## orthorhombic TaPdPt₂ (Pmmn)
r2SCAN+rVV10 results
volume per atom: 15 Å³ per atom

## tetragonal In₂AsN (P4̄m2)
PET-OMAD-S (machine-learned potential) results
volume per atom: 21 Å³ per atom

## SrCaAuIn7 (P4mm)
r2SCAN results
volume per atom: 27 Å³ per atom

## trigonal GaBP₂ (P3m1), biaxially strained by -1% in the (0001) plane
SevenNet-l3i5 (machine-learned potential) results
volume per atom: 16 Å³ per atom

## cubic YSc₃Sb₄ (Pm3̄m)
PBEsol results
volume per atom: 26 Å³ per atom

## tetragonal SrPbS₂ (P4/mmm)
r2SCAN+rVV10 results
volume per atom: 27 Å³ per atom

## GaSCl (Pmn21)
r2SCAN+rVV10 results
volume per atom: 24 Å³ per atom

## triclinic BiCl₃ (bismuth chloride) (P1̄)
HSE06+D3 results
volume per atom: 28 Å³ per atom
expt.: BiCl3 (Pna21): volume = 27.58 Å³/atom (diffraction)

## orthorhombic YHfB₈ (Cmmm)
r2SCAN results
volume per atom: 10 Å³ per atom

## zinc-blende indium nitride
PET-OMAD-S (machine-learned potential) results
volume per atom: 16 Å³ per atom
expt.: InN (P63mc): volume = 15.39 Å³/atom (diffraction)

## beta-lithium antimonide, under 4.5 GPa
SCAN results
volume per atom: 16 Å³ per atom
expt.: Li3Sb (Fm-3m) at ambient pressure: volume = 17.75 Å³/atom (diffraction)

## tetragonal Na₄WO₅ (I4)
PBE results
volume per atom: 13 Å³ per atom